First-principles data

Q: What does r2SCAN with HSE06 band edges give for substitutional La on the Sr site (La_Sr) in Sr₂BiV₃O₁₁ (P-1, No. 2) (Wyckoff site 2i, x = 0.15, y = 0.25, z = 0.48) (remark: further charges may be stable)?
A: The N_unpaired (q = +1) is 0.00 and the N_unpaired (q = 0) is 1.

Task: estimate the DFT (r2SCAN) result for Ca₅(BO₃)₃F (Cm, No. 8).
Answer: hull distance 4 meV/atom, cohesion energy 6.31 eV per atom and theoretical density 2.91 g/cc

Q: What does r2SCAN + SOC give for holes in TiTa(PO4)3 (R3c) (remark: The holes are so heavy that they may hop rather than move in bands, which the calculation assumes)?
A: The S (600 K, doping 1e+18 cm⁻³) is 785 μV/K, the S (600 K, doping 1e+19 cm⁻³) is 587 μV/K, the S (600 K, doping 1e+20 cm⁻³) is 389 μV/K and the S (600 K, doping 1e+21 cm⁻³) is 192 μV/K.

Q: What does DFT (r2SCAN) give for substitutional C on the Si site complexed with a Si-site vacancy (C_Si–V_Si) in alpha-quartz silicon dioxide (remark: C_Si–v_Si(0) may not be converged; the host may rearrange around C_Si–v_Si(-1); C_Si–v_Si can rearrange into a lower defect)?
A: The (-/0) CTL above the VBM is 2.94 eV.

Q: What does DFT (r2SCAN) give for Mo₂FeCo₃ (P6₃/mmc, No. 194)?
A: The K0 is 222 GPa.

Task: estimate the DFT (r2SCAN) result for Au₂GeS₃ (Cmc2₁, No. 36) (remark: signs depend on the cell's orientation).
Answer: NLO coefficient d32 -25.2 pm/V, NLO coefficient d31 -14.1 pm/V and NLO coefficient d33 -1.34 pm/V

Q: What does SevenNet-0 (machine-learned potential) give for La3NiAl5 (P-62m)?
A: The shear modulus (VRH average) is 23.70 GPa, the modulus of elasticity (Hill average) is 63.10 GPa, the elastic stiffness coefficient c11 is 81.38 GPa, the elastic stiffness coefficient c12 is 46.13 GPa, the elastic stiffness coefficient c13 is 50.78 GPa and the elastic stiffness coefficient c33 is 110.0 GPa.

In experiments on unstrained As2Se3 (P21/c), the volume is 25.62 Å³/atom (diffraction).
Q: What does HSE06+D3(BJ) give for alpha-arsenic(III) selenide (-3% uniaxial strain parallel to [001])?
A: The volume is 24 Å³ per atom.

Q: What does r2SCAN+rVV10 and r2SCAN give for Ba₆AsP₃ (R3, No. 146) (remark: signs depend on the cell's orientation)?
A: The e11 is -0.02 C/m², the e14 is 0.00 C/m², the e15 is 0.05 C/m², the e22 is 0.00 C/m², the e31 is 0.01 C/m² and the e33 is 0.12 C/m².

Task: estimate the DFT (r2SCAN) result for Mg₂GaGe (Amm2, No. 38).
Answer: NN Ga–Ge separation 2.54 Å, NN Mg–Ga separation 2.70 Å and NN Mg–Ge separation 2.71 Å

Task: estimate the hybrid DFT (HSE06) result for MgCd4O5 (P3m1).
Answer: calculated bandgap energy 0.9 eV

Q: What does r2SCAN+rVV10 give for K₂GeP₂ (Ibam, No. 72)?
A: The formation energy per atom is -0.5 eV per atom.